AlGaScN₃ in P3̄m1 | PET-OMAD-S (machine-learned potential) | formation energy from the elements: -1.17 eV/atom
CuIrB in Fdd2 | DFT-HSE06 (remark: doubtful: it includes the strain energy of another functional's geometry) | formation energy from the elements: -0.27 eV/atom
Al₄Se₃S₃ in Cm | r²SCAN+D4 (remark: doubtful: it includes the strain energy of another functional's geometry) | formation energy from the elements: -1.12 eV/atom
Rh₄TiMg₃ in P4/mmm | PET-OMAD-S (machine-learned potential) | formation energy from the elements: -0.62 eV/atom
Mo₃BN₅ in P1 | DFT-r2SCAN | formation energy from the elements: -0.66 eV/atom
CsCl-type AgLi in Pm3̄m | DFT-r2SCAN | formation energy from the elements: -0.16 eV/atom
AlCuNi₂ in Pmmm | PET-OMat-S (machine-learned potential) | formation energy from the elements: -0.36 eV/atom; vs expt.: AlCuNi2 (alloy, Pm-3m): formation enthalpy = -155.6 kJ/mol (high-temperature direct reaction calorimetry)
KRbLiVTe4 in I-4 | r²SCAN+SOC | formation energy from the elements: -0.82 eV/atom
Al₈CuTiW₂ in P312 | MACE-MPA-0 (machine-learned potential) | formation energy from the elements: -0.14 eV/atom
HgIn4As4Se in R3m | DFT-r2SCAN | formation energy from the elements: -0.37 eV/atom
CoPd4Zn3 in I4/mmm | DFT-r2SCAN | formation energy from the elements: -0.44 eV/atom
barium hexafluorostannate in Fm3̄m | DFT-r2SCAN | formation energy from the elements: -3.31 eV/atom
Mg4HgSe5 in R3m | DFT-HSE06 | formation energy from the elements: -1.19 eV/atom
Zn₅Hf in Cmmm | DFT-r2SCAN | formation energy from the elements: -0.13 eV/atom
Ca₃P₂S₈ in P3̄m1 | DFT-r2SCAN | formation energy from the elements: -1.21 eV/atom
Cu2CdGeS4 in I-42m | DFT-HSE06 | formation energy from the elements: -0.52 eV/atom